Values from experiment

As measured, C7H13Cl2N (P212121, Z = 4, 293 K, diffraction) is found to have a volume of the conventional unit cell of 916 Å³.

As measured, GaN (zincblende, F-43m, Z = 4) is found to have a volume of the conventional unit cell of 91 Å³.

As measured, ZnCr2O4 (cubic spinel, Fd-3m, Z = 8, 59.3 K, synchrotron X-ray powder diffraction) is found to have a volume of the conventional unit cell of 576 Å³.

As measured, C3H9O7N4Cl (P-1, 48 atoms per cell, 100 K, diffraction) is found to have a volume of the conventional unit cell of 476 Å³.

As measured, C8H11BO4 (P-1, Z = 2, 105 K, diffraction) is found to have a volume of the conventional unit cell of 436 Å³.

As measured, Mn4N (Pm-3m, 5 atoms per cell, 295 K) is found to have a volume of the conventional unit cell of 58 Å³.

TbGe2Pt (Immm, 32 atoms per cell, diffraction) was studied experimentally, and its volume of the conventional unit cell equals 617 Å³.

As measured, SmTl3 (Pm-3m, Z = 1, diffraction) is found to have a volume of the conventional unit cell of 105 Å³.